Simulation summary

We ran DFT-PBEsol on L12 FePd3 (external pressure of 5 GPa) and found that its density of electronic states g(E) within roughly 0.2 eV on either side of the Fermi level is 0.927 states/eV per atom, its mean carrier speed at the Fermi energy is 2.971 10⁵ m/s, its spin polarisation of the electronic states near the Fermi level is -48.98 % and its maximum site-projected spin moment is 3.302 μ_B. When FePd3 (ordered AuCu3 type, Pm-3m) at ambient pressure is measured, the ordered moment is 2.73 μB (for Fe).
When Ca5Ga (space group P4/mmm) is calculated with DFT (LDA), the density of electronic states g(E) within roughly 0.2 eV on either side of the Fermi level is 1.057 states/eV per atom.
When Ge5SiC4 (space group Imm2) (external pressure of 6 GPa) is calculated with DFT-r2SCAN, the density of electronic states g(E) within roughly 0.2 eV on either side of the Fermi level is 0.222 states/eV per atom.
When MoW (space group Amm2) is calculated with DFT-PBEsol (remark: doubtful), the density of electronic states g(E) within roughly 0.2 eV on either side of the Fermi level is 0.509 states/eV per atom.
We ran DFT-PBEsol on CoPt5Zn4 (space group P4/mmm) and found that its density of electronic states g(E) within roughly 0.2 eV on either side of the Fermi level is 0.440 states/eV per atom, its spin polarisation of the electronic states near the Fermi level is -41.01 % and its maximum site-projected spin moment is 1.994 μ_B.
We ran DFT-PBEsol on HfTaNb (space group I4mm) and found that its density of electronic states g(E) within roughly 0.2 eV on either side of the Fermi level is 1.369 states/eV per atom, its mean carrier speed at the Fermi energy is 3.637 10⁵ m/s, its Hill shear modulus is 48.52 GPa, its Hill-averaged Young's modulus is 131.4 GPa, its single-crystal elastic constant C11 is 228.5 GPa and its single-crystal elastic constant C12 is 103.9 GPa.
We ran OFR2 on Ta3Mo (space group P2_1/m) and found that its density of electronic states g(E) within roughly 0.2 eV on either side of the Fermi level is 0.917 states/eV per atom.
We ran DFT-r2SCAN on AgNi (space group Pm-3m) and found that its density of electronic states g(E) within roughly 0.2 eV on either side of the Fermi level is 1.332 states/eV per atom, its mean carrier speed at the Fermi energy is 2.288 10⁵ m/s, its spin polarisation of the electronic states near the Fermi level is -79.39 % and its maximum site-projected spin moment is 0.319 μ_B.